Simulation summary

1. CaMgCrO4F (C2/c): r2SCAN+U average partial charge on calcium by Bader partitioning 1.66 e, average partial charge on magnesium by Bader partitioning 1.78 e, average partial charge on chromium by Bader partitioning 2.11 e, average partial charge on oxygen by Bader partitioning -1.16 e, average partial charge on fluorine by Bader partitioning -0.89 e
2. Ti3SnO8 (P2/m), (102) facet: DFT-r2SCAN surface ionization energy 7.68 eV
3. Fe2Sb4O(CO2)4F24 (C2): r2SCAN+U+rVV10 net magnetic moment μ 0.00 Bohr magnetons per atom
4. Ir3Co4 (P-1), (010) facet, 10.4 Å thick film: DFT-r2SCAN (remark: doubtful: it includes the strain energy of another functional's geometry) surface energy per unit area 2.30 J/m2
5. NaAgBeSiS4 (C2221): DFT-r2SCAN rigidity modulus 19 GPa, elastic modulus (E) 50 GPa
6. BaLaCuTe3 (Pnma): DFT-HSE06 calculated min. direct gap 1.37 eV, calculated Eg^SOC 1.12 eV, calculated minimum direct band gap with spin-orbit coupling 1.12 eV
7. BiPtSe (P213): DFT-r2SCAN Fermi velocity vF (rms) 0.46 ×10⁶ m/s, logarithmic moment ωln of the Eliashberg function 11 meV, Allen–Dynes root-mean-square phonon frequency ω2 14 meV, λ⟨ω²⟩ 87 meV², median phonon energy weighted by α²F(ω)/ω 12 meV, ħω_max 21 meV
8. EuPdTl2 (Cmcm): DFT-PBEsol current-weighted electron mean free path at 300 K 6.6 nm, current spin polarization (majority spin positive) -7 %
9. orthorhombic ZnSiN2 (Pna21), Si vacancy: DFT-HSE06 (remark: further charges may be stable) zero-phonon energy for electron capture at a centre of charge +1 2.84 eV, relaxation energy E_rel (electron capture, initial charge +1) 1.12 eV, emission peak energy for radiative electron capture in charge state +1 1.72 eV, emission bandwidth at 300 K for electron capture by a center of charge +1 0.69 eV
10. C6H4F8N2O6 (P-1): PET-OMat-S+D3(BJ) (machine-learned potential) cell volume per atom 11.3 Å³/atom; vs expt.: volume 11.69 Å³/atom (293 K, diffraction)
11. BaAl2Ge2O8 (C2/c): DFT-r2SCAN effective electron mass at 6° to the [101] direction 0.45 m0, electron mass transverse to that direction 0.46 m0
12. grumiplucite (Bi2HgS4) (C2/m), n-type carriers: HSE06 with spin–orbit coupling highest power factor normalised by the relaxation time at 300 K with a Seebeck coefficient of magnitude no less than 100 microvolts per K 2.5 ×10¹⁰ W/(m K² s)
13. Mn3Ni (I4/mmm): DFT-r2SCAN calculated E_gap 0.00 eV
14. In3TiRh4 (P4/mmm): PET-OMAD-S (machine-learned potential) lowest ω_opt(Γ) (< 0 if imaginary) 105.3 cm-1
15. orthorhombic Rh2O3(100)/trigonal Rb2PtC2(10-10) heterointerface: r2SCAN+rVV10 with HSE06 band edges band offset VBM(Rh2O3) − VBM(Rb2PtC2) -1.92 eV, band offset CBM(Rh2O3) − CBM(Rb2PtC2) -0.84 eV
16. Ta4IrC2 (Cmcm): DFT-r2SCAN DOS(EF) 0.50 per eV per atom
17. SrPbBi2TiNb2O12 (I4mm): r2SCAN with spin–orbit coupling r2SCAN+SOC band gap 1.61 eV
18. NaZnBi6 (R-3): DFT-r2SCAN ΔHf 0.02 eV per atom
19. orthorhombic antiperovskite Ca3GeO (Pnma): DFT-r2SCAN volumetric mass density 3.32 g/cm^3, formation energy with respect to competing phases -21 meV per atom, atomization energy per atom 4.34 eV per atom
20. InPuO4(OH)2 (P-1): DFT-r2SCAN electron DOS effective mass 6.0 m0, effective density of states at the conduction band edge at 300 K 3.7e+20 per cm³, E(next same-spin CB) − E(lowest CB) 0.04 eV, effective mass of holes 2.9 m0, hole DOS effective mass 3.2 m0, effective density of states in the valence band at 300 K 1.4e+20 per cm³
21. Pd5Pt6Zn (Immm): DFT-r2SCAN C11 277 GPa, C12 192 GPa, C13 212 GPa, C22 275 GPa, C23 184 GPa, C33 282 GPa
22. Sc2GeO4 (R-3m): SOGGA11 DOS within ~0.2 eV of EF 0.308 states/eV per atom
23. Ba2Bi (I4/mmm), (110) surface: r2SCAN+rVV10 (remark: perhaps lowered by a distortion) surface energy per unit area 0.45 J/m2
24. Mg4ZnSeTe4 (Cm): DFT-r2SCAN cell volume per atom 31.1 Å³/atom